DFT results

formula & symmetry & lab value & method & mean atomic volume [Å^3/atom] \\
\hline
Zr6Ge2O & P4/mnc & - & r2SCAN & 18.6 \\
La$_2$C$_2$Bi & C2/c, #15 & - & r2SCAN & 25.0 \\
IrRhAs$_6$ & C2/m, #12 & - & r2SCAN & 19.2 \\
Sc$_6$AsS$_5$ & C2/m, #12 & - & HSE06 & 17.9 \\
BiRhBa$_3$ & Pm-3m, #221 & - & r2SCAN+rVV10 & 38.5 \\
Bi$_2$CuPd$_5$ & Pmma, #51 & - & r2SCAN & 17.1 \\
Zn$_2$CdSeTe$_2$ & P3m1, #156 & - & TM & 28.0 \\
h-ScN & P6$_3$/mmc, #194 & ScN (Fm-3m): volume 11.39 Å³/atom (diffraction) & r2SCAN & 13.5 \\